Calculations on SrCs3As2O6 in P-3m1 with r²SCAN yield a free-carrier plasma frequency of 0.87 eV, a root-mean-square Fermi velocity of 1.21 ×10⁵ m/s, a λ × ρ0 of 85.1 ×10⁻¹⁶ Ω m², a minimum plasma frequency of 0.74 eV, a largest intraband plasma frequency of 1.07 eV and a best-axis ρλ of 59.4 ×10⁻¹⁶ Ω m². With r²SCAN, we obtain for RuLa2C4 in Ibam a calculated Eg of 0.00 eV. With PBEsol+DMFT, we obtain for a neutral missing Er atom (V_Er) in Pd3ErS4 in Pm-3n (32-atom host supercell) a max. long-lived d moment (PM state) of 0.026 μB and a maximum equal-time d-shell moment of 0.841 μB. Calculations on MoTa2O8 in Cmm2 with PBE0@PBE yield a calculated Eg of 3.63 eV. With MPB, on r2SCAN with the gap of HSE06, we obtain for Ti3PbO7 in P2_1/m a min. wavelength for anomalous dispersion (negative β2) in a waveguide of 644 nm. With r2SCAN+rVV10, we obtain for Cr2Ti3 in I4/mmm a near-Fermi-level density of states (DOS, window half-width ≈ 0.2 eV) of 1.513 states/eV per atom. With r²SCAN, we obtain for a (001)-oriented AlZn2La surface in Cmcm (terminated by LaAl over Zn) a work function Φ of 3.10 eV. Calculations on LiBC2O4F2·2H2O in P2_1/c with r2SCAN+rVV10 yield an elastic tensor component C11 of 39.6 GPa, an elastic tensor component C12 of 25.7 GPa, an elastic tensor component C13 of 9.0 GPa, an elastic tensor component C22 of 35.4 GPa, an elastic tensor component C23 of 10.6 GPa and an elastic tensor component C33 of 28.7 GPa. Calculations on β-cobalt orthosilicate with r2SCAN+U yield a magnetization M of 0.00 μB/atom. With r2SCAN+rVV10, we obtain for CdZn3S4 in I-42m a volume of 20.6 Å³ per atom. Calculations on Al5InSb6 in C222 with DD-RSH-CAM yield a calculated direct band gap of 1.775 eV. With r²SCAN, we obtain for a crystalline HfMoN2/a-HfSiO4 stack, with 4.5 O/nm² at the interface (remark: a learned potential made the glass) a metal work function after separation from the dielectric of 5.096 eV. With r2SCAN+rVV10, we obtain for Co5V3TiScLi3Ge5 in Cm a heat of formation of -0.42 eV/atom. With r2SCAN linear response, Monte Carlo, we obtain for WBi3O7 in C2 an AFM transition temperature T_N from linear-response Jij of 42 K. With r2SCAN+SOC, we obtain for Rb4CaCl6 in R-3c a hole-band spin splitting of 0.00 meV, a VB spin-splitting coefficient α of 0.00 eV Å, a CB spin splitting of 0.00 meV and a SOC-induced spin-splitting parameter α (conduction band) of 0.00 eV Å. With r²SCAN, we obtain for Al2Zn6Ba in P4/mmm an interband contribution to ε2 at 3 eV of 13 and an interband contribution to ε2 at 5 eV of 3.2. Calculations on a missing O atom (V_O) in lead sesquioxide (Pb2O3) in P2_1/c (4e (0.37, 0.13, 0.76), μi from equilibrium with the host's decomposition phases) with r2SCAN with HSE06 band edges (remark: further charges may be stable) yield a defect formation energy at the valence band maximum (q = 0) of 1.20 eV and a defect formation energy at the valence band maximum (q = -2) of 4.85 eV. With vdW-DF2, we obtain for Au on the Pt site (Au_Pt) (4-fold site) in Pt3TaCa2Si4 in C222 (site fraction 1/9) a near-Fermi-level density of states (DOS, window half-width ≈ 0.4 eV) of 0.464 states/eV per atom. With r²SCAN, we obtain for KC3O3 in Fddd a heat of formation of -1.02 eV/atom. Calculations on a neutral In-on-Mg antisite defect (In_Mg) (next to 2 In and 10 Mg) in InMg7 in C2/m (32-atom host supercell) with GGA-PBEsol yield a near-Fermi-level density of states (DOS, window half-width ≈ 0.4 eV) of 0.413 states/eV per atom. Calculations on Mo4Ti in C2/m (under biaxial strain of +3% in the (010) plane, other dimensions fixed) with EAM (force field) yield a total energy per atom referenced to zero strain of 40.83 meV per atom and an average in-plane stress (tensile positive) of 12.66 GPa. With r²SCAN, we obtain for LuK3B24 in Amm2 a B 2p orbital occupancy per atom of 2.4 and an EF-referenced center of mass of the occupied B 2p partial DOS of -3.86 eV. With r²SCAN, we obtain for Mo2Hf in Fd-3m a ρ of 11.44 g cm⁻³, a mean nearest-neighbour (NN) spacing of 2.823 Å, a unit-cell edge length a of 7.549 Å and an average distance from the Hf site to its 16 nearest neighbors of 3.164 Å. In the lab, it shows a = 7.555 Å (diffraction). In the lab, Mo2Hf (phase not stated) shows a density of 11.5 g/cm³ (approximate). Calculations on Ti2ZrMoTe8 in P2/m with rVV10 yield a heat of formation of -0.51 eV/atom. With r²SCAN, we obtain for VTe4O12 in P1 a K0 of 58 GPa. With r²SCAN, we obtain for ordered Zr0.5Ti0.5Co in Cmcm a volume of 15.0 Å³ per atom. Calculations on RbClF6 in R-3m with HSE06 yield a calculated Eg of 4.49 eV. With r2SCAN+rVV10, we obtain for Zr3Te4 in C2/m an unscreened free-electron (Drude) plasma energy of 2.15 eV, a lowest bare plasma energy over all polarisations of 1.36 eV, a lowest plasmon energy ħω_pl of 17.91 eV, a solar absorptance of an opaque sample of 58 %, a light transmittance τv of a 10 nm layer of 45 % and a hyperbolic bandwidth of 0.00 eV. Calculations on Sn2PaNa3S6 in C2/m with r²SCAN yield an E_above_hull of 19 meV per atom, an atomization energy per atom of 4.10 eV/atom, a ρ of 4.24 g cm⁻³ and a ΔEf with SOC of -1.277 eV/atom. Calculations on PuU2Na3S6 in C2/m with r²SCAN yield a magnetic moment on the uranium atom of 2.49 μB and a magnetic moment on the plutonium atom of 4.91 μB. With r²SCAN, we obtain for Au4AgLa in F-43m a mean Bader charge on lanthanum atoms of 1.69 e, a mean Bader charge on silver atoms of -0.04 e and a mean Bader charge on gold atoms of -0.41 e. With r2SCAN+rVV10 shifted to the HSE06 gap, we obtain for ThCeCa2P4 in P2/m a calculated onset energy in excess of the band gap Eg of 0.13 eV, a direct absorption onset at α = 10 μm⁻¹ of 1.28 eV, an optical absorption coefficient for vertical transitions at a wavelength of 589 nm of 33 per μm and a theoretical maximum power conversion efficiency of a 0.5 μm thick solar cell from direct absorption of 28.0 %.